Simulation summary

| crystal | symmetry | system | measured | theory | remark | result |
|---|---|---|---|---|---|---|
| YNiGa₃ | I4̄m2 | - | - | DFT (r2SCAN) | - | EFG tensor eigenvalue Vzz for Y 2.69 ×10²¹ V/m²; electric field gradient asymmetry η at the yttrium nucleus 0.00; EFG tensor eigenvalue Vzz for Ni -0.46 ×10²¹ V/m²; electric field gradient asymmetry η at the nickel nucleus 0.00; Ni quadrupolar coupling magnitude 1.81 MHz; highest Ni NQR frequency 0.905 MHz |
| Sr₂InTaO₆ | C2/m | V(Sr) center | - | r2SCAN with HSE06 band edges | further charges may be stable | zero-phonon line for electron capture in charge state -1 4.59 eV; relaxation energy for electron capture in charge state -1 1.33 eV; mean phonon energy of the q → q − 1 electron-capture transition with q = -1 48 meV; lower limit of the Huang-Rhys parameter for electron capture at q = -1 27.5; classical energy barrier to non-radiative electron capture by the defect in charge state -1 2.00 eV; luminescence band maximum for radiative capture of an electron by the defect with charge -1 3.26 eV |
| C₂₈H₂₆N₄O₆ | P1̄ | - | - | r2SCAN+rVV10 | - | N 2p orbital occupancy per atom 3.7; N 2p-band center vs. VBM (occupied states) -6.94 eV |
| olivine-type Na₂BeF₄ | - | calculated at 300 K | - | DFT (r2SCAN) | - | 100 × F_cubic/F_harmonic at classical thermal displacements 21; percentage share of four-phonon interactions in the scattering of heat-conducting phonons 13; off-diagonal contribution to lattice thermal conductivity in percent 19 |
| Dy₂O₃(110)/InP(110) heterojunction | - | - | - | r2SCAN+rVV10 with HSE06 band edges | 4f levels left out | valence band offset ΔEv (positive if lower in the substrate) -1.91 eV; conduction band offset ΔEc (positive if lower in the substrate) 2.20 eV |
| LiTb₂FeO₆ | R3̄ | 57Fe Mössbauer parameters | - | DFT (r2SCAN) | 4f moments left out | Fe isomer shift δ (vs. α-Fe) -0.37 mm/s; quadrupole splitting ΔEQ of Fe 0.08 mm/s; EFG tensor eigenvalue Vzz for Fe 0.50 ×10²¹ V/m²; electric field gradient asymmetry η at the iron nucleus 0.15; spin magnetic moment in the Fe atomic sphere 2.39 Bohr magnetons |
| Cr₅Si₃B | P6₃/mcm | - | - | DFT (r2SCAN) | - | D(EF) 0.58 per eV per atom |
| La₈Sn₅As | I4̄ | - | - | DFT (r2SCAN) | - | average atomic basin volume of lanthanum from Bader analysis 26.2 Å³; average atomic basin volume of tin from Bader analysis 43.3 Å³; average atomic basin volume of arsenic from Bader analysis 37.1 Å³ |
| NiPtZn2 | P4/mmm | - | - | DFT (r2SCAN) | - | N(EF) with SOC 0.30 per eV per atom; E_coh with spin-orbit coupling 3.59 eV atom⁻¹ |
| MnPt₃Sb₈ | R3̄ | - | - | DFT (r2SCAN) | metallic, and in good metals electrons carry most of the heat | bulk-to-shear modulus ratio 1.75; longitudinal sound velocity vL 4.20 km s⁻¹; transverse elastic wave velocity vt 2.39 km s⁻¹; average speed of sound 2.66 km s⁻¹; Debye temperature 278 K; lower limit of lattice thermal conductivity 0.62 W/mK |
| Ba₆IrAu | C2/m | - | - | r2SCAN+rVV10 | - | ΔE_hull 8 meV atom⁻¹; E_coh 3.40 eV atom⁻¹; crystal density 5.05 g/cm^3; ΔHf (incl. SOC) -0.289 eV atom⁻¹ |
| CsTl₂SeF | P2₁/m | - | - | r2SCAN+rVV10 | - | E(VB) − E(VB−1) 0.22 eV |
| BaSrAs₂ | P6̄2m | - | - | r2SCAN + SOC | The undoped crystal's own electrons and holes change the coefficient by 10 μV/K or more up to 10¹⁸ per cm³ at 600 K and up to 10¹⁹ at 900 K, and the second set's often at heavier doping and lower temperature too. Those values, of which some even have their sign reversed, hang on the gap, and on giving electrons and holes the same relaxation time. r2SCAN usually makes a gap too narrow. HSE06 gives these bands a gap of 0.82 eV | undoped thermopower at 300 K with ∇T along a 148 μV K⁻¹; undoped thermopower at 600 K with ∇T along a 188 μV K⁻¹; undoped thermopower at 900 K with ∇T along a 169 μV K⁻¹; thermopower S (undoped, c direction, 300 K) -619 μV K⁻¹; thermopower S (undoped, c direction, 600 K) -446 μV K⁻¹; thermopower S (undoped, c direction, 900 K) -390 μV K⁻¹ |
| WMoRh₂Co₄ | Amm2 | - | - | DFT-PBEsol | - | near-Fermi-level density of states (DOS, window half-width ≈ 0.4 eV) 0.829 states/eV per atom; degree of spin polarisation around EF -2.22 %; highest spin magnetic moment among all atomic sites 0.516 Bohr magnetons |
| LaRhIr₂B₂ | Cmmm | - | - | DFT (r2SCAN) | - | E_form -0.72 eV atom⁻¹ |
| melt-quenched amorphous HfO₂-Al₂O₃-ZrO₂ (molar ratio 66.7:11.1:22.2) | - | - | - | r2SCAN+rVV10 | a learned potential made the glass | dielectric constant (electronic part) 4.31; static dielectric constant 21.5 |
| Heusler Co2TiAl | Fm-3m | - | ordered moment 0.35 μB (for Co) | vdW-DF-cx | - | spin contribution to the Co magnetic moment 0.58 Bohr magnetons |
| NdB6 | Pm-3m | - | - | DFT (r2SCAN) | - | mean imaginary part of the interband dielectric function from 800 to 2500 nm 1.7 |
| LaZnAsSe | R3̄m | - | - | r2SCAN+rVV10 | - | hydrostatic pressure coefficient of the energy gap -63.7 meV/GPa; computed band gap volume deformation potential 2.05 eV; computed direct-gap volume deformation potential aV 2.36 eV; K 32.1 GPa |
| Y₂NiPtO₆ | P2₁/c | - | - | r2SCAN+U | - | net magnetic moment μ 0.20 μ_B/atom |
| Ga3AlSbAs3 | P3m1 | - | - | GFN1-xTB (tight binding) | - | incompressibility 58 GPa |
| La₃Ir₄Ge₄ | Immm | - | - | DFT (r2SCAN) | - | Ge 4s orbital occupancy per atom 1.3; Ge 4s-band center vs. EF (occupied states) -9.29 eV; Ge 4p orbital occupancy per atom 2.8; Ge 4p-band center vs. EF (occupied states) -3.55 eV |
| Ti₂Cr₃Mn | R3̄m | - | - | DFT (r2SCAN) | - | Cr quadrupolar coupling magnitude 3.85 MHz; highest Cr NQR frequency 1.97 MHz; EFG tensor eigenvalue Vzz for Mn -1.86 ×10²¹ V/m²; electric field gradient asymmetry η at the manganese nucleus 0.00; Mn quadrupolar coupling magnitude 14.9 MHz; highest Mn NQR frequency 4.46 MHz |
| MnAl₂Ge | Cmcm | - | - | DFT (r2SCAN) | - | orbital-resolved DOS at EF for Mn 3d (eV⁻¹ per Mn atom) 0.28; orbital-resolved DOS at EF for Al 3p (eV⁻¹ per Al atom) 0.051; orbital-resolved DOS at EF for Ge 4s (eV⁻¹ per Ge atom) 0.006; orbital-resolved DOS at EF for Ge 4p (eV⁻¹ per Ge atom) 0.13 |